First-principles data

In experiments on BN (zincblende, F-43m) at ambient pressure, the band gap is 6.4 eV (300 K). At the DFT-HSE06 level, boron nitride (space group F-43m) (at a pressure of 4 GPa) shows a calculated bandgap of 5.97 eV.
As measured, unstrained SiC (2H, P63mc) has a band gap of 3.3 eV (298 K, indirect, approximate). At the PBE0@PBE level, 2H-carborundum (-2.4% uniaxial strain parallel to [0001]) shows a calculated bandgap of 3.86 eV.
As measured, ZnO (phase not stated) has a band gap of 3.4 eV (Zn-excess phosphor). According to revTPSS, rocksalt zinc monoxide has a calculated bandgap of 0.80 eV.
According to B3LYP, Ba3 S6 W1 (space group Fm-3m) (at a pressure of 6 GPa) has a calculated bandgap of 1.02 eV.
According to DD-RSH-CAM with spin-orbit coupling, Cs2 Nb1 O6 Sb1 (space group P2_1/m) has a calculated bandgap of 6.69 eV.
According to DFT-HSE06, Mg1 Na2 S4 Si1 (space group Pc) has a calculated bandgap of 4.46 eV.
At the DFT-r2SCAN level, HfZrAlN3 (space group I4mm) shows a calculated bandgap of 0.00 eV.
At the DFT-HSE06 level, O4 Pa2 S1 (space group Cmmm) shows a calculated bandgap of 2.90 eV.
At the DFT-r2SCAN level, Ba3 Ga3 O14 Sb1 Si2 (space group P321) shows a calculated bandgap of 4.30 eV.
At the r2SCAN+rVV10 level, Cr3 Cs1 K1 S4 (space group P1) shows a calculated bandgap of 0.76 eV.
According to r2SCAN+rVV10, CeCd2O2F4 (space group P-3m1) has a calculated bandgap of 2.51 eV.
In experiments on unstrained Li2O (Fm-3m), the band gap is 8.0 eV. At the DFT-PBE level, dilithium oxide (space group Fm-3m) (ε_biax = +1% in the (001) plane) shows a calculated bandgap of 4.74 eV.
Experimentally, W (phase not stated) has a band gap of 0 eV (a metal, no gap). At the revPBE level, wolfram (space group P6/mmm) shows a calculated bandgap of 0.00 eV.
According to DFT-HSE06, potassium aluminium tetrafluoride (space group P4/mbm) has a calculated bandgap of 9.55 eV.
At the r2SCAN+rVV10 level, Cl1 O7 Ta1 W1 (space group P-1) shows a calculated bandgap of 2.18 eV.
At the HSEsol level, an ultrathin sheet of Cr1 Mo1 O5 S1 (space group Pm) (thickness of 2 layers) (remark: doubtful) shows a calculated bandgap of 1.42 eV.
As measured, Mg0.5Zn0.5O (alloy) has a band gap of 4.5 eV (film, metastable solid solution). According to DFT-r2SCAN, Mg1 O2 Zn1 (space group Cm) has a calculated bandgap of 2.37 eV.
According to DFT-r2SCAN, Ge1 Ir6 P2 (space group P-3m1) has a calculated bandgap of 0.00 eV.
At the GW (G₀W₀@PBE) level, Al2 N4 Sn1 Zn1 (space group Pm) shows a calculated bandgap of 1.83 eV.
Experimentally, unstrained Mg2Si (Fm-3m) has a band gap of 0.77 eV (extrapolated to 0 K). At the DFT-r2SCAN level, antifluorite dimagnesium silicide (ε_biax = -0.75% in the (001) plane) shows a calculated bandgap of 0.40 eV.
According to r2SCAN+rVV10, lithium hexachlorozirconate (space group P-31m) has a calculated bandgap of 3.62 eV.
According to r2SCAN+rVV10, Br1 Cl1 Zr1 (space group Pnma) has a calculated bandgap of 0.86 eV.
At the DFT-HSE06 level, Cs2 F5 O1 V1 (space group Cm) shows a calculated bandgap of 4.88 eV.
According to DD-RSH-CAM with spin-orbit coupling, Ba3 Cl3 Sb1 (space group Pm-3m) has a calculated bandgap of 2.14 eV.
According to HSE06@PBE, O6 S1 Sn3 (space group Cmcm) (at the lattice parameters of Pb3SO6) has a calculated bandgap of 3.69 eV.
At the PBE0 level, sodium hexafluoroarsenate(V) (space group R-3) shows a calculated bandgap of 9.09 eV.
At the DFT-r2SCAN level, Co1 H6 Na1 Sr1 (space group F-43m) shows a calculated bandgap of 2.51 eV.
Experimentally, Ag1 La1 Sb2 (P4/nmm) at ambient pressure has a band gap of 0 eV (a metal, no gap). According to DFT (LDA), Ag1 La1 Sb2 (space group P4/nmm) (at a pressure of 4 GPa) has a calculated bandgap of 0.00 eV.
At the DFT-PBEsol level, tetragonal PbTiO3 (space group P4mm) shows a calculated bandgap of 1.70 eV.
According to HSE06@PBE, La2 S1 Te2 (space group P-3m1) has a calculated bandgap of 1.91 eV.
According to GW (G₀W₀@PBEsol), C1 Li1 (space group Immm) (at a pressure of 8 GPa) has a calculated bandgap of 5.09 eV.
At the vdW-DF-cx level, KBa2Se2Cl (space group P3m1) shows a calculated bandgap of 2.24 eV.